Calculated properties

| crystal | space group | system | theory | remark | result | lab value |
|---|---|---|---|---|---|---|
| BaCu2Si2O7 | Pnma | - | DFT-r2SCAN | - | energy above hull 6 meV/atom; cohesive energy 5.62 eV/atom; density 4.60 g/cm³ | - |
| CoSb(PO4)2 | No. 2 | - | r2SCAN+U | - | electron density of states mass 1.3 m_e; effective density of conduction states at 300 K 3.6e+19 per cm³; distance to the next conduction band of its spin 0.40 eV; distance to the conduction bottom of the other spin 0.02 eV; hole mass 15 m_e; hole density of states mass 11 m_e | - |
| SrVO3/ZnO (10-10) stack | - | - | r2SCAN with HSE06 band edges | this method failed its lab check | electron barrier -0.01 eV; hole barrier 2.51 eV | - |
| perovskite ErVO3 | - | - | r2SCAN+U | - | volume 11.0 Å³ per atom | - |
| NiAs-type VP | - | optimized from the NiAs prototype | v2-sregTM | doubtful | mean Fermi velocity 2.418 10⁵ m/s | - |
| Ge2IrO6 | P-421m | - | DFT-r2SCAN | - | density 8.17 g/cm³; energy above competing phases 23 meV/atom; cohesive energy 5.05 eV/atom | - |
| C12H6Li2O4 | No. 14 | - | r2SCAN and r2SCAN+rVV10 | - | static dielectric constant 4.4 | - |
| Ti4NiPt | No. 123 | (1,1) superlattice | DFT (LDA) | - | density of states within about 0.4 eV of the Fermi level 0.850 states/eV per atom | - |
| Sn(SCN)2 | No. 2 | - | r2SCAN+rVV10 shifted to the HSE06 gap | - | onset of direct absorption at 1 per μm 3.27 eV; computed onset above band gap 0.11 eV; onset of direct absorption at 10 per μm 3.33 eV; direct absorption at 589 nm 0.00 per μm; efficiency of an ideal solar cell 0.5 μm thick by direct absorption 2.4 % | - |
| Ca3Fe2Ge3O12 garnet | - | - | r2SCAN+U | - | distance to the next valence band of its spin 0.00 eV | - |
| LiBa2ReN4 | No. 11 | - | DFT-r2SCAN | - | quadrupole coupling size (Re) 152 MHz; highest NQR line (Re) 43.1 MHz | - |
| ordered W1.5Mo1.5B2 | No. 38 | - | DFT-r2SCAN | - | states at the Fermi level per eV per atom of its element (W 5d) 0.61; states at the Fermi level per eV per atom of its element (Mo 4d) 0.69; states at the Fermi level per eV per atom of its element (B 2p) 0.11 | - |
| 57R-SiC | - | - | r2SCAN shifted to the HSE06 gap | - | refractive index at long wavelengths 2.50; electronic permittivity 6.24; refractive index at 589 nm 2.57; birefringence at long wavelengths 0.032; birefringence at 589 nm 0.040; Abbe number 31 | SiC (6-layer polytype, P63mc): size of the birefringence 0.043 (at 589 nm, Thibault's sodium-light value); SiC (phase not stated): refractive index 2.62 (at 690 nm, 298 K), electronic permittivity 6.5 |
| NbRh2Zn | P4/mmm | on the lattice of MoRh2Zn | DFT-PBEsol | - | resistivity times mean free path, ρλ (in the basal plane) 6.065 10⁻¹⁶ Ω m²; resistivity times mean free path, ρλ (along c) 6.510 10⁻¹⁶ Ω m² | - |
| Zr4Cr2Ge5 | No. 72 | - | DFT-r2SCAN | - | electrons per atom (filled shells, Ge 4p) 3.0; band centre from the Fermi level (filled shells, Ge 4p) -3.26 eV | - |
| ScSbS3 | P21/m | electrons | r2SCAN + spin-orbit coupling | The undoped crystal's own electrons and holes change the coefficient by 10 μV/K or more up to 10¹⁸ per cm³ at 900 K, and the second set's often at heavier doping and lower temperature too. Those values hang on the gap, and on giving electrons and holes the same relaxation time. r2SCAN usually makes a gap too narrow. HSE06 gives these bands a gap of 1.31 eV | Seebeck coefficient at 300 K (doping 1e+18 per cm³) -513 μV/K; Seebeck coefficient at 300 K (doping 1e+19 per cm³) -317 μV/K; Seebeck coefficient at 300 K (doping 1e+20 per cm³) -141 μV/K; Seebeck coefficient at 300 K (doping 1e+21 per cm³) -21 μV/K | - |
| Ni12AlSn3 | No. 123 | - | DFT-r2SCAN | - | states at the Fermi level 0.51 per eV per atom | - |
| Na4ZnP6O18·6H2O | P-1 | - | DFT-r2SCAN | - | elastic constant (C45) 1.0 GPa; elastic constant (C46) -0.3 GPa; elastic constant (C56) -1.0 GPa | - |
| CoAl5 | No. 140 | - | SevenNet-l3i5 (machine-learned potential) | without LO-TO splitting | highest zone-center phonon 408 cm⁻¹ | - |
| Na5InF8 | No. 82 | - | rSCAN | - | computed band gap 5.39 eV | - |
| BiZn2IrO8 | No. 65 | - | DFT-r2SCAN | - | colour CIELAB (L*) 64; colour CIELAB (a*) 2; colour CIELAB (b*) 0.00; colour CIELAB (C*) 2 | - |
| VAl | R-3m | - | r2SCAN-L | - | volume 14.3 Å³ per atom | - |
| Nb3C | No. 59 | - | DFT-r2SCAN | - | bulk modulus 206 GPa | - |
| ordered Mg0.5Cd0.5Te0.25Se0.75 | No. 5 | at T = 300 K | r2SCAN+rVV10 | - | frequency below which heat is carried in 100 nm grains (50%) 36 cm-1; frequency below which heat is carried in 100 nm grains (90%) 99 cm-1 | - |
| K2CuAuCl6 | I4/mmm | - | DFT-PBEsol | doubtful: two programs disagree under PBEsol | computed band gap 0.21 eV | - |
| HfVSn4 | No. 140 | - | DFT-r2SCAN | - | formation energy -0.08 eV per atom | - |
| Si2(CN2)N2 | No. 41 | copper-for-carbon substitution | r2SCAN with HSE06 band edges | - | unpaired electrons (charge 0) 1; unpaired electrons (charge -1) 2; unpaired electrons (charge -2) 1; unpaired electrons (charge -3) 0.00 | - |
| Cs2NiIClBr2 | No. 6 | same cell size and shape as Cs2PtIClBr2 | RS-DDH | - | computed smallest direct gap 4.550 eV | - |
| orthorhombic RuSb2 (010) on top of cubic CdS (110) | - | - | r2SCAN+rVV10 | - | work of separation 0.956 J/m²; shortest distance across 2.61 Å; interface dipole -0.178 eV | - |
| Al3Te4 | No. 12 | - | PET-OMat-S (machine-learned potential) | - | lowest optical phonon at the zone centre (negative if imaginary) 57.55 cm⁻¹ | - |
| Li2CdSn | Fm-3m | - | DFT-r2SCAN | - | plasma energy 6.5 eV; root mean square Fermi speed 1.04 ×10⁶ m/s; coupling weighted logarithmic mean phonon energy 6.0 meV; coupling weighted root mean square phonon energy 14 meV; lambda times mean square phonon energy 180 meV²; phonon energy below which half of lambda lies 5.7 meV | - |
| La2Pd4GaAs3 | No. 115 | neutral arsenic antisite on the palladium site (site 2 of 3), 30-atom cell, μi = μi(pure element) | DFT-r2SCAN | - | formation energy 1.72 eV | - |